{"formula": "beta-chromium(III) phosphate", "sg": "Cmcm, #63", "case": "magnetic moments reversed on every other (110) plane", "xc": "WC", "largest spin moment on one atom [μB]": 2.334, "expt.": "CrPO4 (Cmcm): ordered moment 2.55 μB (for Cr, 5 K, powder neutron diffraction)"}
{"formula": "TaNbMo2", "sg": "Fm-3m", "xc": "DFT (r2SCAN)", "unscreened plasma energy of free electrons [eV]": 8.08, "lowest plasmon [eV]": 11.04, "plasmonic quality −ε1/ε2 at 633 nm": 0.18, "sunlight absorbed by an opaque piece [%]": 33, "daylight through a 10 nm film [%]": 23, "mean interband ε2 from 800 to 2500 nm": 30}
{"formula": "ZnMg₂Ba₂", "sg": "C2/c, #15", "xc": "DFT (r2SCAN)", "states at the Fermi level [per eV per atom]": 0.77}
{"formula": "SrLaSbTe", "sg": "R3m", "xc": "r2SCAN and r2SCAN+rVV10", "remark": "signs depend on the cell's orientation", "Pockels coefficient (r33) [pm/V]": -2.10, "Pockels coefficient (r13) [pm/V]": -1.67, "Pockels coefficient (r51) [pm/V]": -0.85, "Pockels coefficient (r22) [pm/V]": -0.72}
{"formula": "Pt₄Rh₅Ni", "sg": "P4/mmm, #123", "xc": "DFT (r2SCAN)", "Curie Weiss temperature [K]": 201}
{"formula": "Pd₂SrSiAs", "sg": "I4mm, #107", "xc": "DFT (PBEsol)", "elastic constant C33 [GPa]": 162.2, "elastic constant C44 [GPa]": 53.87, "Drude plasma energy (mean over directions) [eV]": 4.602, "Drude plasma energy (in the basal plane) [eV]": 4.001, "Drude plasma energy (along c) [eV]": 5.615, "resistivity times mean free path, ρλ (mean over directions) [10⁻¹⁶ Ω m²]": 14.13}
{"formula": "hexagonal antiperovskite Ba3SbN", "sg": "P63/mmc", "case": "neutral N vacancy, N-rich", "xc": "r2SCAN+rVV10", "unrelaxed formation energy [eV]": 3.34}
{"formula": "Co2Ag2GaSb", "sg": "P-6m2", "xc": "MACE-MPA-0 (machine-learned potential)", "bulk modulus [GPa]": 110}
{"formula": "SnTi₃B", "sg": "Pm3̄m, #221", "xc": "DFT (r2SCAN)", "electrons per atom (filled shells, B 2p)": 2.7, "band centre from the Fermi level (filled shells, B 2p) [eV]": -2.83}
{"formula": "In₂O₃–ZnO–Ga₂O₃–SnO₂ glass (53.7 mol% In₂O₃, 26 mol% ZnO, 8.9 mol% Ga₂O₃, 11.4 mol% SnO₂)", "xc": "r2SCAN+rVV10", "remark": "a learned potential made the glass", "electronic dielectric constant": 4.43, "static dielectric constant": 15.1}
{"formula": "MgAg₂SiTe₄", "sg": "I4̄2m, #121", "xc": "r2SCAN+rVV10", "computed least direct gap [eV]": 0.99, "computed band gap with spin-orbit coupling [eV]": 0.81}
{"formula": "ScLa₂Cs₃Se₆", "sg": "C2/m, #12", "xc": "r2SCAN+rVV10 shifted to the HSE06 gap", "refractive index at 589 nm (perpendicular to the ab plane)": 2.37, "refractive index at 589 nm (along b)": 2.50, "refractive index at 589 nm (along a)": 2.50}